First-principles data

HgAg3Mg2 (P-3m1) by DFT-r2SCAN → ΔH_f -0.1 eV atom⁻¹
NbTl2NaSe4 (I-42m) by DFT-r2SCAN (remark: doubtful) → average electron effective mass 0.84 m0
SrHfxSn1−xO3 (x = 0.5)–PbZrO3 heterointerface, strained to SrHf0.5Sn0.5O3 (001) by a dielectric-dependent hybrid with spin–orbit coupling → band offset VBM(SrHf0.5Sn0.5O3) − VBM(PbZrO3) -1.498 eV, calculated energy gap of SrHf0.5Sn0.5O3 6.754 eV, calculated energy gap of PbZrO3 3.454 eV
Heusler GaNbNi2 by DFT-r2SCAN → length of lattice vector a 5.934 Å; vs measured: a = 5.956 Å (experimental value quoted from Waki et al.)
FeSi4P4 (P1), point defect Se_{P}, site 1a at 0.16 0.01 0.31 by DD-RSH-CAM → (+1/0) donor level above the valence band 1.41 eV, (+1/0) donor level below the conduction band 0.04 eV
8H-zinc sulphide, point defect S_{i} by DFT-HSE06 → (+1/0) donor level above the valence band 0.56 eV, (+1/0) donor level below the conduction band 2.82 eV, (0/−2) transition level above the valence band 3.15 eV, (0/−2) transition level below the conduction band 0.24 eV
Fe(H2PO4)3 (R-3c) by r²SCAN+U (remark: has imaginary modes) → maximum phonon frequency 3648 cm-1, frequency of the highest longitudinal optical (LO) mode at the Γ point 3648 cm-1
CoBiYS5 (P1) by r²SCAN+rVV10 → ΔH_f -0.9 eV atom⁻¹
SnAuTb (P63mc) by DFT-r2SCAN → 5d orbital population per Tb atom (occupied states) 2.2, barycentre of the filled part of the Tb 5d band referenced to the Fermi energy -3.15 eV, 5d orbital population per Au atom (occupied states) 9.6, barycentre of the filled part of the Au 5d band referenced to the Fermi energy -5.67 eV, 5s orbital population per Sn atom (occupied states) 1.4, barycentre of the filled part of the Sn 5s band referenced to the Fermi energy -8.33 eV
SnZn2SiP4 (I-4), point defect V_{P}⁰, P-rich by DFT-r2SCAN → unrelaxed defect formation energy 3.17 eV, ΔM_net 1 μB
beta1-Cu3Al (Fm-3m) by r²SCAN with spin–orbit coupling (remark: The undoped crystal's own electrons and holes change the coefficient by 10 μV/K or more up to 10²¹ per cm³ at 300 K, up to 10²¹ at 600 K and up to 10²¹ at 900 K, and the second set's often at heavier doping and lower temperature too. Those values hang on the overlap, and on giving electrons and holes the same relaxation time. r2SCAN can close a real gap) → undoped Seebeck coefficient α at 300 K (scattering rate ∝ DOS) -2 μV/K, undoped Seebeck coefficient α at 600 K (scattering rate ∝ DOS) -5 μV/K, undoped Seebeck coefficient α at 900 K (scattering rate ∝ DOS) -7 μV/K
MgAg2GeS4 (I-4), point defect Mg_{Ge}, in the growth that favours it most by r²SCAN with HSE06 band edges → formation energy in the -2 charge state with the Fermi level at the valence band maximum 4.42 eV
SbAsP2 (R3m) by r²SCAN+rVV10 → R(450 nm) 53 %, R(550 nm) 55 %, R(633 nm) 50 %, R(650 nm) 49 %
WVO4 (Pmn21) by DFT (LDA) → total magnetic moment per atom 0.2 μ_B/atom
BiLaNa2S4 (P2/m) by r²SCAN shifted to the HSE06 gap with spin–orbit coupling → calculated onset–gap separation (E_onset − E_gap) 0.30 eV, direct absorption onset at α = 10 μm⁻¹ 2.75 eV, α_direct at λ = 589 nm 0.00 per μm, ideal solar cell efficiency η (thickness L = 0.5 μm, direct absorption) 11.8 %
BaSrInNbO6 (F-43m), electrons by HSE06 with spin–orbit coupling → Seebeck coefficient at 300 K and a carrier concentration of 1e+18 cm⁻³ -763 μV/K, Seebeck coefficient at 300 K and a carrier concentration of 1e+19 cm⁻³ -565 μV/K, Seebeck coefficient at 300 K and a carrier concentration of 1e+20 cm⁻³ -368 μV/K, Seebeck coefficient at 300 K and a carrier concentration of 1e+21 cm⁻³ -177 μV/K
Ru2MnGe (Fm-3m) by DFT-PBEsol → resistivity ρ at 300 K 40 micro-ohm cm
rutile-type TiO2(101) with an Ir(111) overlayer by r²SCAN+rVV10 with HSE06 band edges → Φ_Bn 0.96 eV
ZnHSe (C2/m) by r²SCAN+rVV10 → energy above hull (E_hull) 105 meV atom⁻¹, atomization energy per atom 2.69 eV atom⁻¹, mass per unit volume 3.96 g cm⁻³
(010) Mo2La2C3 surface (C2/m), 5.1 Å film by DFT-r2SCAN → density of states N(E) averaged over approximately E_F ± 0.2 eV 0.582 states/eV per atom
Fe2CeSr3O9 (P-3m1) by r²SCAN+U (remark: metallic, and in good metals electrons carry most of the heat) → Pugh ratio (K/G) 1.91, v_l 6.44 km s⁻¹, transverse elastic wave velocity v_t 3.58 km s⁻¹, mean sound velocity v_m 3.99 km s⁻¹, θ_D 503 K, amorphous limit of the lattice thermal conductivity 1.4 W m⁻¹ K⁻¹
Al2MgSe2S2 (R-3m), at 600 K by r²SCAN+rVV10 → κ_L along a 10 W m⁻¹ K⁻¹, lattice thermal conductivity κ_l in the b direction 10 W m⁻¹ K⁻¹, κ_ph ∥ c 1.2 W m⁻¹ K⁻¹
Cd3MnMg4S4Te4 (Cm), +4.5% uniaxial strain along [010], other dimensions held by DFT-r2SCAN (remark: doubtful: the result may have an error that comes from the set-up or the analysis) → average electron effective mass 0.19 m0
YRb3F6 (P21/c) by r²SCAN0 → total magnetic moment per atom 0.0 μ_B/atom
W2GdRbO8 (C2/c) by r²SCAN+U, with HSE06's ε∞ → static dielectric constant 13
gadolinium titanate (C2/m) by DFT-r2SCAN → Pugh ratio (K/G) 3.59, v_l 5.60 km s⁻¹, transverse elastic wave velocity v_t 2.52 km s⁻¹, mean sound velocity v_m 2.85 km s⁻¹, θ_D 342 K, amorphous limit of the lattice thermal conductivity 0.97 W m⁻¹ K⁻¹
chalcopyrite ZnSiSb2, point defect P_{Si}, in the growth that favours it most by r²SCAN+rVV10 with HSE06 band edges → defect formation enthalpy with the Fermi energy at midgap 1.60 eV
C16H20Fe4MoN4O20 (I-42m) by r²SCAN+rVV10 → average partial charge on nitrogen by Bader partitioning -1.16 e, average partial charge on hydrogen by Bader partitioning 0.17 e, average partial charge on iron by Bader partitioning 1.75 e, average partial charge on molybdenum by Bader partitioning 2.69 e, average partial charge on carbon by Bader partitioning 1.00 e, average partial charge on oxygen by Bader partitioning -1.23 e
Ag2SrGeS4 (I222), conduction electrons by HSE06 with spin–orbit coupling → Seebeck coefficient at 300 K and a carrier concentration of 1e+18 cm⁻³ -326 μV/K, Seebeck coefficient at 300 K and a carrier concentration of 1e+19 cm⁻³ -146 μV/K, Seebeck coefficient at 300 K and a carrier concentration of 1e+20 cm⁻³ -52 μV/K
Sr2CaPt3Si6 (C2/m) by DFT-PBEsol → volume per atom 20 Å3/atom
(102) chalcopyrite magnesium silicon arsenide surface by r²SCAN+rVV10 → E_surf 0.9 J m-2
Ag3P11 (Cm), point defect C_{P}, site 4b at 0.33 0.28 0.27, in the growth that favours it most by r²SCAN with HSE06 band edges → formation energy in the 0 charge state with the Fermi level at the valence band maximum 2.10 eV, formation energy in the -1 charge state with the Fermi level at the valence band maximum 2.15 eV